Computed values

DFT-r2SCAN run on NiZr4S8 (C2/m) finished: magnetic moment per atom = 0.00 μB/atom
r²SCAN+rVV10 run on CeCl₈Na₂Sn (P2/m) finished: magnetic moment per atom = 0.12 μB/atom
r²SCAN+U run on BiCr(SeO3)3 (P212121) finished: magnetic moment per atom = 0.00 μB/atom
r²SCAN+rVV10 run on Ga₂LiNi (Fm3̄m) finished: magnetic moment per atom = 0.00 μB/atom
DFT-r2SCAN run on C₂Gd₂Re (Pnma) finished: magnetic moment per atom = 0.00 μB/atom
DFT-PBEsol run on MoZrTi2O8 (P422) finished: magnetic moment per atom = 0.17 μB/atom
r²SCAN+U+rVV10 run on Mn₂O₁₃P₄ (C2/c) finished: magnetic moment per atom = 0.00 μB/atom
DFT-r2SCAN run on KPrSe₄Si (P2₁) (remark: 4f moments left out) finished: magnetic moment per atom = 0.00 μB/atom
r²SCANh run on ordered CaSn₀.₀₆₂₅Ge₀.₉₃₇₅N₂ (I4̄) finished: magnetic moment per atom = 0.00 μB/atom
DFT-r2SCAN run on CGaV₂ (P6₃/mmc) finished: magnetic moment per atom = 0.00 μB/atom
DFT-r2SCAN run on Mn2SiN (P63/mmc) finished: magnetic moment per atom = 0.00 μB/atom
DFT-r2SCAN run on FePt₅Rh₄ (Pmmm) finished: magnetic moment per atom = 0.70 μB/atom
DFT-r2SCAN run on BiHTi₃ (Pm3̄m) finished: magnetic moment per atom = 0.00 μB/atom
r²SCAN+U run on AlIn₂O₆V (R3) finished: magnetic moment per atom = 0.00 μB/atom
DFT-r2SCAN run on Eu2AgSi3 (Fddd) finished: magnetic moment per atom = 2.34 μB/atom
SCAN+rVV10 run on fct FePt finished: magnetic moment per atom = 1.74 μB/atom; vs experimental value: net moment 1.7 μB/atom